Simulation summary

compound; space group; system; experiment; method; remark; result
KAg3ZrSe4; P-43m; +1.6% uniaxial strain along [110]; -; PET-OMat-S (machine-learned potential); -; lowest optical phonon frequency at Γ (imaginary shown as negative) 38.46 cm^-1
FeRhSi2 (iron rhodium silicide); P4/mmm, no. 123; -; -; HSE06 hybrid DFT; without LO-TO splitting; ω_max(Γ) 300 cm^-1
intermetallic La2Pt3Al5; Cmc2_1, no. 36; -; -; r2SCAN meta-GGA; -; "nearest-neighbour bond length d(Pt–Al) 2.55 Å; nearest-neighbour bond length d(La–Pt) 2.88 Å; nearest-neighbour bond length d(La–Al) 3.09 Å"
Mo3S2Se4; Cm; +1.5% biaxial strain in the (001) plane; -; rev-vdW-DF2; -; volume 20.0 Å^3/atom
Ag2Sc2PaS6 (silver scandium protactinium sulfide); C2/m, no. 12; -; -; r2SCAN meta-GGA; -; E_form -1.53 eV atom⁻¹
Li2CrOF5; Cm; -; -; revPBE0; -; highest spin moment of any atom 1.407 μB
intermetallic FeAu; R-3m, no. 166; -; FeAu (P4/mmm): ordered moment = 2.5 μB (film, for Fe); GGA-PBEsol; -; "N(E) within ~0.2 eV of EF 0.924 states/eV per atom; spin polarization near EF -68.81 %; highest spin moment of any atom 2.808 μB; relative energy E_rel (reference: P4/mmm structure) 81.45 meV atom⁻¹"
In5N4P; R3m; -1.5% uniaxial strain along [0001]; -; GGA-PBEsol; -; volume 17.1 Å^3/atom
Nb(110)/YF3(001) (β-YF3 type) stack; -; -; -; r2SCAN+rVV10; -; equilibrium interface separation deq 2.17 Å
intermetallic SrCa2LaPd; P4/mmm, no. 123; -; -; r2SCAN meta-GGA; metallic, and in good metals electrons carry most of the heat; "Pugh's ratio B/G 1.81; longitudinal sound velocity 3.76 km/s; transverse sound velocity 2.12 km/s; mean sound velocity vm 2.36 km/s; T_Debye 207 K; κL,min 0.39 W/m-K"
Rb2Be2Si6O15; Cmc2_1, no. 36; -; -; r2SCAN meta-GGA; -; "Rb 4p electron count per atom (filled states) 6.0; Rb 4p-band center vs. VBM (occupied states) -8.24 eV; Si 3p electron count per atom (filled states) 0.9; Si 3p-band center vs. VBM (occupied states) -4.81 eV; O 2p electron count per atom (filled states) 5.2; O 2p-band center vs. VBM (occupied states) -2.89 eV"
SrCaPrSbO6; P-1; (-112) surface; -; r2SCAN meta-GGA; 4f levels left out; VBM depth below vacuum 5.51 eV
(Br5)(AsF6); C2/c, no. 15; -; -; r2SCAN + SOC; -; "spin splitting ΔEVB 0.00 meV; linear-in-k valence-band spin-splitting parameter 0.00 eV Å; conduction-band spin splitting 0.00 meV; spin-splitting strength α in the conduction band 0.00 eV Å"
a-Al2O3 with a Ni3Nb overlayer; -; -; -; r2SCAN meta-GGA; a learned potential made the glass; "vacuum work function of the separated metal slab 4.269 eV; work per unit area to separate the interface without relaxation 1.891 J/m²"
Eu8(CN)(CN2)3I9; P3m1, no. 156; -; -; r2SCAN+rVV10; -; "N 2p electron count per atom (filled states) 3.8; N 2p-band center vs. VBM (occupied states) -6.02 eV; I 5p electron count per atom (filled states) 5.3; I 5p-band center vs. VBM (occupied states) -4.16 eV"
AlPSe2S2; P222, no. 16; -; -; r2SCAN+rVV10 and r2SCAN; -; "conduction-band Fröhlich electron–phonon coupling constant 0.880; polaron binding energy E_pol (electron) 44 meV; electron effective mass including polaronic renormalisation 1.4 m0; valence-band Fröhlich constant 0.984; polaron binding energy for holes 49 meV; h⁺ polaron eff. mass 1.7 m0"